DFT results

Ni3Cu (Pnma) by r2SCAN meta-GGA → average volume per atom 10.7 Å³/atom
K3IF8 (I4/mmm) by r2SCAN meta-GGA → average volume per atom 16.6 Å³/atom
stannite Cu2HgSnSe4 (I-42m) by HSE06 hybrid DFT → average volume per atom 24.9 Å³/atom; vs lab value: volume 24.25 Å³/atom (diffraction)
Cr2Am(P2O7)2 (P-1) by r²SCAN+U → average volume per atom 12.7 Å³/atom
Ge2Si3C2 (R3m) by GFN1-xTB (tight binding) → average volume per atom 16.4 Å³/atom
CaMn2O4 marokite by optB86b-vdW → average volume per atom 10.8 Å³/atom; vs lab value: volume 10.91 Å³/atom (300 K, diffraction)
AlPS4 (P-42c) by r²SCAN+rVV10 → average volume per atom 24.1 Å³/atom; vs lab value: AlPS4 (P222): volume 23.99 Å³/atom (diffraction)
ordered Ti0.75Hf0.25C (Cmmm), (001) plane strained biaxially by -1% by TM → average volume per atom 10.5 Å³/atom